DFT results

crystal, symmetry, system, theory, remark, result, measured
trigonal InGa5Bi6, P3m1, at a pressure of 2 GPa, PBEsol, "doubtful: differences from other cells or methods may come from unequal k-meshes, smearings or other settings; without LO-TO splitting", maximum zone-center phonon frequency (no LO-TO splitting) 187 cm-1, -
triclinic NaMn3AlO8, P-1, (1 -1 0) face, r²SCAN, -, surface ionization potential 6.06 eV, -
monoclinic GeO2, Cc, -, r²SCAN, signs depend on the cell's orientation, electronic EO coefficient r11^el -1.10 pm/V; electronic EO coefficient r53^el 0.76 pm/V; electronic EO coefficient r21^el 0.63 pm/V; electronic EO coefficient r31^el 0.77 pm/V; electronic EO coefficient r23^el 0.41 pm/V; electronic EO coefficient r42^el 0.41 pm/V, -
orthorhombic CaYCo2Si, Imm2, lattice parameters set to CaYCo2Ga values, r²SCAN, -, elastic-constant Debye temperature TD 319.6 K, -
monoclinic Cu2HfTa2WO11, C2/c, temperature: 300, r2SCAN+U, -, c-axis lattice thermal conductivity at room temperature from the Boltzmann transport equation with r2SCAN+U 2.93 W/(m·K), -
orthorhombic Pb2SeTe, Pmmn, "(1 0 0) face, 17.7 Å slab", HSE12, -, calculated lowest direct bandgap 1.186 eV, "bulk PbSe0.5Te0.5 (alloy, Fm-3m): band gap 0.3 eV (300 K, optical gap)"
orthorhombic GdLuO3, Pnma, -, r²SCAN, -, mass density 9.19 g/cm3; decomposition energy (negative if stable) 46 meV/atom; cohesive energy of the solid 7.12 eV atom⁻¹, -
orthorhombic Ga2Te3, Imm2, -, r2SCAN+rVV10, -, mass density 5.54 g/cm3; cohesive energy of the solid 3.09 eV atom⁻¹, "Ga2Te3 (F-43m): cohesive energy 3.04 eV per atom (heats of formation); Ga2Te3 (sphalerite, F-43m): density 5.75 g/cm³"
triclinic AgCu2GeF8, P-1, -, r2SCAN+U, -, electronic density of states at the Fermi level N(EF) 0.44 per eV per atom, -
rhombohedral CaMnO3, R-3c, -, r2SCAN+U, -, calculated band gap 1.51 eV, "CaMnO3 (Pnma): optical gap 1.55 eV (at room temperature, from the onset of optical conductivity)"
rhombohedral Zr6RhZn, R-3, -, r²SCAN, -, CIELAB lightness L* 84; redness (a*) 0.00; CIE b* 6; colour coordinate C* (CIELAB) 6, -
α-Al2O3, R-3c, "Na on Al's site, in the growth that favours it most", r2SCAN with HSE06 band edges, further charges may be stable, formation energy ΔEf with the Fermi level at the center of the bandgap 0.52 eV, -
monoclinic Mg2HgTe3, Cc, -, HSE06, -, "calculated smallest direct band-gap energy Eg,dir 2.07 eV; calculated Eg (with SOC) 1.79 eV", -
monoclinic Sr2MgGa2, C2/m, -, r²SCAN, -, Vzz at the Mg nucleus 0.25 ×10²¹ V/m²; ηQ(Mg) 0.79; magnitude of the Mg quadrupole coupling constant 1.22 MHz; Mg NQR frequency ν_NQR (highest line) 0.335 MHz, -
orthorhombic MnInZrTe3, Cmcm, -, r2SCAN+rVV10, -, Vzz at the Mn nucleus -2.72 ×10²¹ V/m²; ηQ(Mn) 0.47; magnitude of the Mn quadrupole coupling constant 21.7 MHz; Mn NQR frequency ν_NQR (highest line) 6.26 MHz; Vzz at the In nucleus 2.08 ×10²¹ V/m²; ηQ(In) 0.26, -
Cu5GaO3S, Pca21, -, r2SCAN+rVV10, -, V/N 13.6 Å^3/atom, -
Y2ZrN3, I4/mmm, -, r²SCAN, -, mean Bader effective charge QB of Y 1.89 e; mean Bader effective charge QB of Zr 2.10 e; mean Bader effective charge QB of N -1.96 e, -
orthorhombic Ba3Zn2Ga3, Cmcm, -, r²SCAN, -, Vzz at the Zn nucleus -3.80 ×10²¹ V/m²; ηQ(Zn) 0.50; magnitude of the Zn quadrupole coupling constant 11.2 MHz; Zn NQR frequency ν_NQR (highest line) 3.22 MHz, -
monoclinic Zn4V2O9, P21, -, r²SCAN, -, ε∞ 4.27; ionic part of the relative permittivity 8.54; real part of the refractive index 2.07; refractive index anisotropy (Δn) 0.048; optical reflectivity at photon energies below Eg 0.121; αel 22.5 Å³ per formula unit, -
cubic Cr4SiSe8, F-43m, at 600 kelvin, r²SCAN, -, median mean free path of heat carriers 66 nm; median phonon group velocity (heat-carrying modes) 2.3 km/s; median τ of heat-carrying phonons 26 ps, -
inverse Heusler Fe2CoGa, -, -, revTPSS, -, total magnetic moment per atom 1.30 μ_B/atom, "Fe2CoGa (L2_1, Fm-3m): saturation moment per atom 1.27 μB"
LaAsTe(001) deposited on CaS(100), -, -, r2SCAN+rVV10 with HSE06 band edges, -, valence band step from the substrate to the film 2.05 eV; conduction band step from the substrate to the film -0.89 eV, -
tetragonal KBaTeF, P4/nmm, -, HSE06, -, V/N 31.1 Å^3/atom, -
orthorhombic Ba2YInTe5, Cmc21, -, r2SCAN+rVV10, -, me* along a 0.15 m_0; electron effective mass along the c axis 0.27 m_0; me*[010] 1.2 m_0, -